Computed values

Compound & Space group & System & experimental value & Method & Result \\
\hline
LiZnP & F-43m & -1.5% uniaxial strain along [111] & unstrained LiZnP (F-43m): volume = 16.08 Å³/atom (diffraction) & PET-OMAD-S (machine-learned potential) & volume 15.0 Å³ per atom \\
TiW$_2$Al$_8$ & #12 & - & - & PBE & net moment 0.00 μB per atom \\